First-principles data

| formula | space group | system | theory | remark | result | experiment |
|---|---|---|---|---|---|---|
| Cs₂LiCdBr₅ | Cmc2₁, No. 36 | - | r2SCAN+rVV10 | - | E_f -1.64 eV/atom | - |
| C4H12Ag2N4O8Pt | P21/c | at 1.5 GPa | r2SCAN+D3(BJ) | - | atomic volume 9.4 Å^3/atom | C4H12Ag2N4O8Pt (P21/c) at ambient pressure: volume = 10.39 Å³/atom (120 K, diffraction) |
| Ba2Zn6Ga3 | P-62m | - | r2SCAN | - | wavelength at the reflectance minimum 480 nm; R_min at the reflectivity dip 46 % | - |
| Ba3AlO5 | I4/mcm | - | r2SCAN | - | ρλ along the worst axis 76.8 ×10⁻¹⁶ Ω m²; current spin polarization -100 % | - |
| La₃AuAl₃Ge₂ | P-62m, No. 189 | - | r2SCAN | - | average atomic basin volume of lanthanum from Bader analysis 22.9 Å^3; average atomic basin volume of gold from Bader analysis 32.1 Å^3; average atomic basin volume of aluminum from Bader analysis 16.9 Å^3; average atomic basin volume of germanium from Bader analysis 28.9 Å^3 | - |
| Tl₃Er₃PaS₈ | R-3m, No. 166 | - | r2SCAN+rVV10 | 4f levels left out | E above hull 32 meV per atom; D_calc 6.55 g/cm^3; total magnetic moment μ_tot excluding 4f electrons 0.00 μB per formula unit; formation enthalpy with spin-orbit coupling -1.710 eV/atom | - |
| CuMnInSe₃ | Cm, No. 8 | temp. 300 K | r2SCAN+rVV10 | - | intragrain lattice thermal conductivity along a for a grain size of 100 nm 2.2 W/mK; b-axis lattice thermal conductivity of a single 100 nm grain 2.9 W/mK; lattice contribution to the thermal conductivity along c within one grain of size 100 nm 2.0 W/mK | - |
| CsLiNpTe₃ | Cmcm, No. 63 | - | r2SCAN+rVV10 | - | largest spin magnetic moment in an atom-centered sphere 3.31 μ_B | - |
| Mg₄P₆N₁₂Te | I-43m, No. 217 | - | r2SCAN | - | calculated min. direct gap (incl. SOC) 5.36 eV | - |
| Mg₄RhAg | P4/mmm, No. 123 | at p = 4.5 GPa | r2SCAN | - | unit cell dimension a 3.220 angstrom; cell parameter along the c axis 9.790 angstrom; D_calc 5.040 g/cm^3; average nearest-neighbor distance ⟨d_NN⟩ 2.721 angstrom; shortest bond length from Rh to its first coordination sphere 2.659 angstrom; maximum first-shell Rh–neighbour separation r_max 2.659 angstrom | - |
| Sc₂Co₂Ge | Immm, No. 71 | - | r2SCAN | - | real dielectric function ε_1(633 nm) 3.4; imaginary relative permittivity (2nk) at 633 nm 19 | - |
| La₃Ti₄O₁₂ | Pmma, No. 51 | spin-paired calculation | r2SCAN | - | D_calc 5.62 g/cm^3; cohesive energy per atom 6.98 eV/atom; total density of states (TDOS) at E_F 0.186 per eV per atom | - |
| CuP₁₀ | P-1, No. 2 | - | HSE06 + spin-orbit coupling | - | thermopower of the undoped material at 900 K assuming DOS-proportional scattering -436 μV/K | - |
| La₂Ag₂O₂SeS | P4mm, No. 99 | - | r2SCAN | - | E_f -2.22 eV/atom | - |
| Zn₃GaN₃ | C2/c, No. 15 | - | r2SCAN | - | net magnetization 0.00 μB/atom | - |
| Sr12Al14O33 | I-4 | - | HSE06 | - | ion-clamped dielectric constant 2.60; refractive index 1.61; n_max − n_min 0.010; sub-gap reflectivity R 0.055; clamped-ion polarisability 77.7 Å³ per formula unit | - |
| K₂UBr₄F₂ | C2/m, No. 12 | - | r2SCAN+U | - | E above hull 45 meV per atom; D_calc 4.20 g/cm^3 | - |
| non-crystalline HfO₂–TiO₂ (52 mol% HfO₂, 48 mol% TiO₂) | - | - | r2SCAN with HSE06's shift | a learned potential made the glass | calculated Tauc bandgap E_g 4.156 eV; refractive index n at λ = 633 nm 2.271 | - |
| FeF₆ | C2/c, No. 15 | - | r2SCAN+U+rVV10 | - | E above hull 59 meV per atom; D_calc 2.97 g/cm^3 | - |
| grossite (calcium dialuminate) | - | Li_{Ca} defect | r2SCAN with HSE06 band edges | - | free-to-bound emission linewidth at room temperature (electron capture in charge state 0) 0.77 eV | - |
| K4Cd4As2BiSb | I4mm | -2.4% biaxial strain in the (110) plane | HSE06 | - | unit cell dimension a 6.636 angstrom; cell parameter along the c axis 16.05 angstrom; D_calc 5.110 g/cm^3; average nearest-neighbor distance ⟨d_NN⟩ 3.060 angstrom; shortest bond length from K to its first coordination sphere 3.478 angstrom; maximum first-shell K–neighbour separation r_max 3.794 angstrom | - |
| Ba₂AuZrS₅ | Cmc2₁, No. 36 | - | r2SCAN+rVV10 | - | Fermi-level DOS including spin-orbit effects 0.16 per eV per atom | - |
| phospham (PN₂H) | P2₁2₁2₁, No. 19 | (010) facet, outermost layer N, subsurface H | r2SCAN | - | outward relaxation of surface N atoms relative to the slab center -0.09 angstrom | - |
| non-crystalline Al₂O₃–CaO–SiO₂ (36.1 mol% Al₂O₃, 39.5 mol% CaO, 24.5 mol% SiO₂) | - | - | r2SCAN+rVV10 | a learned potential made the glass | material density 2.888 g/cm^3; Young's modulus 91.270 GPa; average cation coordination number 4.763; bond length (mean) 1.990 angstrom; E_form -3.243 eV/atom | - |